Calculated properties

HSE06 hybrid DFT predicts that Ag15P4S16Cl3 (No. 220) has a calculated band gap of 2.50 eV.

r²SCAN+D4+SOC gives the (100) face of BaCuSF (No. 129) (12.1 Å film) a calculated band gap of 2.00 eV. Experiment gives bulk BaCuSF (P4/nmm) an optical gap of 3.2 eV (at about 300 K).

r2SCAN meta-GGA predicts that Cs2PbPuO6 (No. 12) has an effective valence band density of states (300 K) of 8.1e+20 per cm³, a valence-band separation Ev1 − Ev2 within the VBM spin channel of 0.00 eV and a depth of the opposite-spin valence-band top below the VBM of 0.02 eV.

r²SCAN+U+SOC predicts that conduction electrons in 2H-BaNiO3 has a Seebeck coefficient S at T = 600 K and doping concentration 1e+18 cm⁻³ of -820 uV/K, a Seebeck coefficient S at T = 600 K and doping concentration 1e+19 cm⁻³ of -621 uV/K, a Seebeck coefficient S at T = 600 K and doping concentration 1e+20 cm⁻³ of -424 uV/K and a Seebeck coefficient S at T = 600 K and doping concentration 1e+21 cm⁻³ of -230 uV/K.

r2SCAN meta-GGA gives MgNi2Sb (No. 225) (remark: metallic, and in good metals electrons carry most of the heat) a κel at 300 K from the Wiedemann–Franz relation of 38 W/(m K), a ratio of bulk modulus to shear modulus of 2.79, a longitudinal speed of sound of 4.97 km s⁻¹, a transverse acoustic velocity of 2.45 km s⁻¹, a mean sound velocity vm of 2.75 km s⁻¹, a Debye temp. of 337 K and a minimal lattice thermal conductivity (k_min) of 0.93 W/(m K).

r2SCAN meta-GGA gives In2SiO5 (No. 58) an rms vibrational amplitude of indium along a single axis at T = 0 K of 0.034 Å, an rms vibrational amplitude of silicon along a single axis at T = 0 K of 0.040 Å and an rms vibrational amplitude of oxygen along a single axis at T = 0 K of 0.057 Å.

r²SCAN with HSE06's shift predicts that amorphous Ge37Se57Te6 (remark: a learned potential made the glass) has a refractive index n at λ = 1550 nm of 2.744.

r²SCAN+SOC predicts that conduction electrons in YAgMo2O8 (No. 12) has a maximum S²σ/τ at 300 K of 10 ×10¹⁰ W/(m K² s), a maximum S²σ/τ at 600 K of 14 ×10¹⁰ W/(m K² s) and a maximum S²σ/τ at 900 K of 16 ×10¹⁰ W/(m K² s).

PET-OMAD-S (machine-learned potential) gives Al5PAs4 (R-3m) a C44 of 58.43 GPa, a Poisson's ratio (Voigt–Reuss–Hill average) of 0.325, a longitudinal sound speed in the polycrystalline material of 5.723 km s⁻¹, an aggregate shear-wave velocity VS of 2.917 km s⁻¹ and a Debye temperature ΘD from the average sound velocity of 374.2 K.

DFT (PBEsol) gives MgZn4S4Se (No. 160) (remark: without LO-TO splitting) a top zone-centre optical mode of 386 cm^-1.

HSE06 hybrid DFT predicts that SiC (I212121) (+1% biaxial strain in the (001) plane, other dimensions held) has a calculated direct band gap of 0.205 eV. Experimentally, unstrained SiC (cubic, F-43m) has a smallest direct gap of 6.0 eV (300 K).

r²SCAN+U gives Fe6O7F5 (No. 5) a maximum phonon wavenumber of 740 cm^-1, a highest LO phonon frequency at Γ of 738 cm^-1, a DOS-weighted average phonon frequency ωav of 340 cm^-1, a first-moment Debye temperature of 652 K, a widest phononic band gap of 0 cm^-1 and a ZPVE of 63.2 meV/atom.

GW (G0W0 from PBEsol) gives C15H10O2 (P-1) (at 1.5 GPa) a calculated direct band gap of 3.300 eV.

r²SCAN+rVV10 predicts that Po5Te4I (No. 12) has a plasma frequency along the a axis of 5.55 eV, a plasma frequency along the b axis of 1.48 eV, an intraband plasma frequency for c-axis polarisation of 5.50 eV and a max. eigenvalue of the ωp tensor of 7.62 eV.

r²SCAN+U predicts that Cu2Mn3V(PO4)6 (P1) has a per-atom electron population of the occupied Cu(3d) states of 9.2, a mean energy of the filled copper 3d states measured from the valence band edge of -4.28 eV, a per-atom electron population of the occupied Mn(3d) states of 4.8, a mean energy of the filled manganese 3d states measured from the valence band edge of -4.13 eV, a per-atom electron population of the occupied V(3d) states of 2.9 and a mean energy of the filled vanadium 3d states measured from the valence band edge of -3.64 eV.

r²SCAN+U predicts that ZnMn2O4 (No. 88) has an average spin moment per Mn atom including induced moments of 4 μB.

r2SCAN meta-GGA gives ZrGa2 on 6H-SiC(000-1) an interface energy per unit area of 1.97 J/m^2.

r²SCAN+rVV10 with HSE06 band edges gives the cubic TiRu(110)/hexagonal SrAs(10-10) contact (remark: this method failed a lab check: a barrier's change between two metals on one substrate) a Schottky barrier height for electrons of -0.0622 eV and a Schottky barrier height for holes of 0.634 eV.

r2SCAN meta-GGA predicts that SrLa2SnN4 (No. 63) has a per-atom electron population of the occupied Sn(5p) states of 1.2, a mean energy of the filled tin 5p states measured from the valence band edge of -3.38 eV, a per-atom electron population of the occupied N(2p) states of 4.2 and a mean energy of the filled nitrogen 2p states measured from the valence band edge of -1.79 eV.

BLYP gives monoclinic NdPO4 a C33 of 146 GPa, a C44 of 50.2 GPa and a C66 of 48.0 GPa.

r2SCAN meta-GGA gives La2Pd4ZnP3 (No. 115) a R(450 nm) of 41 %, a R(550 nm) of 42 %, a R(633 nm) of 47 % and a R(650 nm) of 47 %.

r2SCAN meta-GGA gives Ba2Pt6GeB (No. 166) a Ba-site Vzz of -3.92 ×10²¹ V/m², a ηQ(Ba) of 0.00, a Ba quadrupolar coupling constant CQ (absolute value) of 22.4 MHz, a frequency of the uppermost Ba NQR line of 11.2 MHz, a Ge-site Vzz of -10.3 ×10²¹ V/m² and a ηQ(Ge) of 0.00.

r2SCAN meta-GGA predicts that Hg6TiV2S6 (No. 148) (remark: the magnetic order is undecided) has a net magnetic moment μ of 0.16 Bohr magnetons per atom.

r2SCAN meta-GGA gives YHf2Ga4 (No. 139) a per-atom electron population of the occupied Y(4d) states of 2.1, an occupied Y 4d band center relative to the Fermi level of -1.92 eV, a per-atom electron population of the occupied Hf(5d) states of 3.1, an occupied Hf 5d band center relative to the Fermi level of -2.02 eV, a per-atom electron population of the occupied Ga(4s) states of 1.0 and an occupied Ga 4s band center relative to the Fermi level of -6.72 eV.

r²SCAN with HSE06 band edges gives interstitial Ge in BeGeN2 (I-42d) a ZPL (h⁺ capture at q = 0) of 2.80 eV, a Franck–Condon shift for hole capture at charge 0 of 1.16 eV, a peak photon energy emitted if hole capture by the 0 charge state is radiative of 1.64 eV and a photoluminescence linewidth at 300 K for recombination of a valence-band hole with the defect in charge state 0 of 0.64 eV.

r²SCAN+rVV10 gives In2Se3 (R-3c) an In-site Vzz of 2.55 ×10²¹ V/m², a ηQ(In) of 0.00, an In quadrupolar coupling constant CQ (absolute value) of 47.5 MHz, a frequency of the uppermost In NQR line of 7.92 MHz, a Se-site Vzz of -11.3 ×10²¹ V/m² and a ηQ(Se) of 0.65.

r²SCAN+rVV10 with HSE06 band edges gives F-43m SiC(110) on P-3m1 CaZn2As2(10-11) a VBO (SiC relative to CaZn2As2) of -1.14 eV and a CBO (SiC relative to CaZn2As2) of -0.132 eV.

r²SCAN shifted to the HSE06 gap predicts that YAs2O4Cl (P4212) has a n(0) of 2.09, an ε∞ of 4.36, a n at 589 nm of 2.15, a long-wavelength refractive-index anisotropy of 0.063, a refractive-index anisotropy at 589 nm of 0.072 and an Abbe value of 25.

HSE06 hybrid DFT predicts that keutschite (AgCu2AsS4) has a calculated band gap of 1.20 eV.

r²SCAN+rVV10 predicts that Fm-3m Pd(111) on I41/amd YVO4(100) has a smallest cross-interface atomic separation of 2.05 Å and a dipole-induced potential shift at the interface of 0.399 eV.

r2SCAN meta-GGA predicts that Ba6Y2W3O18 (No. 166) (at 300 K) has a median mean free path Λ of thermal energy carriers of 7.9 nm, a median speed of heat-carrying phonons of 2.2 km s⁻¹ and a median phonon scattering time for heat-carrying modes of 4.0 ps.

r²SCAN with HSE06 band edges gives S on O's site in CaP2O6 (Cc) (site 4a at 0.32 0.4 0.37) (remark: further charges may be stable) a charge-state transition level (+1/+2) referenced to the VBM of 1.27 eV, a charge-state transition level (+1/+2) under the CBM of 6.42 eV, a charge-state transition level (0/+1) referenced to the VBM of 1.49 eV and a charge-state transition level (0/+1) under the CBM of 6.21 eV.